Simulation summary

* InAs(110) [F-43m] with a SiO2(100) [P4_12_12] overlayer: r²SCAN+rVV10 with HSE06 band edges valence band offset of SiO2 with respect to InAs -3.40 eV, conduction band offset of SiO2 with respect to InAs 3.86 eV
* BiSr4Rb3KAs3 (#107): r2SCAN meta-GGA average volume per atom 41.5 Å3/atom
* C8H24Cl2CuN4O8 (#2): r²SCAN+rVV10 bulk modulus B_0 16 GPa
* Cd8Te7Se (F-43m), Te vacancy, site 4a at 0 0 0: DD-RSH-CAM (remark: further charges may be stable) (2+/0) level relative to the valence band maximum 1.07 eV, (2+/0) level's depth below the conduction band minimum 0.71 eV
* CoGa3 (P42/mnm): optB86b-vdW local spin moment on Co 0.00 μB
* GaMnLa (#129): DFT (PBEsol) DOS within ~0.4 eV of E_F 1.028 states/eV per atom, spin polarization P close to the Fermi level -30.80 %, largest atomic spin magnetic moment 2.543 μB
* Al3MnZn2S8 (#166): r2SCAN meta-GGA (remark: without LO-TO splitting) highest optical phonon frequency at Γ 429 cm-1
* cubic calcium titanium oxide: r2SCAN meta-GGA atomisation energy per atom 6.43 eV per atom
* Y4Ba3O9 (#146), -2.4% equibiaxial strain in (0001): r2SCAN meta-GGA calculated direct band gap 4.060 eV [observed: unstrained Y4Ba3O9 (R3): band gap = 5.59 eV (powder, diffuse reflectance)]
* CeTl9Te6 (#87): r²SCAN+rVV10 magnetic moment at the Ce site 1.05 μB
* potassium orthostannate (#2), V_K, 2i site, fractional coordinates 0.26, 0.91, 0.33, growth regime where this defect forms most readily: r²SCAN with HSE06 band edges (remark: further charges may be stable) defect formation energy with E_F halfway between the VBM and CBM 1.20 eV
* Y4BaSi5O17 (#11), K_Ba: r²SCAN with HSE06 band edges (remark: further charges may be stable) (0/−) level relative to the valence band maximum 1.58 eV, (0/−) level's depth below the conduction band minimum 5.06 eV
* Gd2YTe4 (P2/m): r²SCAN+rVV10 average volume per atom 33.0 Å3/atom
* TaGaMnO6 (#102): r²SCAN+U and HSE06 (remark: signs depend on the cell's orientation) piezoelectric coefficient d15 -3.2 pC/N, piezoelectric coefficient d31 -0.9 pC/N, piezoelectric coefficient d33 0.9 pC/N
* GaFeLa (#12): r2SCAN meta-GGA electric field gradient (EFG) V_zz at lanthanum nuclei 4.33 ×10²¹ V/m², η_Q(La) 0.72, magnitude of C_Q(La) 21.6 MHz, highest La NQR frequency 4.37 MHz, electric field gradient (EFG) V_zz at iron nuclei 7.60 ×10²¹ V/m², η_Q(Fe) 0.90
* marcasite-type ruthenium diantimonide: r2SCAN meta-GGA magnitude of C_Q(Sb) 331 MHz, highest Sb NQR frequency 92.3 MHz